rhombohedral Na2SrPbCl6 [R3, rhombohedral] by PBEsol => total (electronic + ionic) dielectric constant 8.1
orthorhombic SnZn3Se2Te2 [Amm2, orthorhombic] by r2SCAN => total (electronic + ionic) dielectric constant 16.7
Ca4Al6O12(SO4) [I-4] by r2SCAN => total (electronic + ionic) dielectric constant 7.3
rhombohedral Nd2(C3H2O6)3·6H2O [R32, rhombohedral] by r2SCAN and r2SCAN+rVV10 => total (electronic + ionic) dielectric constant 4.7
trigonal Mg3P2 [P-3m1, trigonal] by PBEsol => total (electronic + ionic) dielectric constant 21.0
monoclinic Cs2SiS3 [C2/m, monoclinic] by r2SCAN and r2SCAN+rVV10 => total (electronic + ionic) dielectric constant 6.7
triclinic Cr3(PO4)2 [P-1, triclinic] by r2SCAN+U and HSE06 => total (electronic + ionic) dielectric constant 6.7
Ca2ZnPN [P21/m] by r2SCAN => total (electronic + ionic) dielectric constant 16.1
Mg4Nb2O9 [P-3c1] by r2SCAN => total (electronic + ionic) dielectric constant 13.2; vs experiment: static permittivity = 12.4 (powder, microwave dielectric measurement)
tetragonal Rb2KInF6 [I4/m, tetragonal] by r2SCAN (remark: has imaginary modes) => total (electronic + ionic) dielectric constant 7.7
orthorhombic Mg14ZnVO16 [Pmmm, orthorhombic] by r2SCAN+U and HSE06 => total (electronic + ionic) dielectric constant 10.3
triclinic BaVF6 [P-1, triclinic] by r2SCAN+U and HSE06 => total (electronic + ionic) dielectric constant 9.9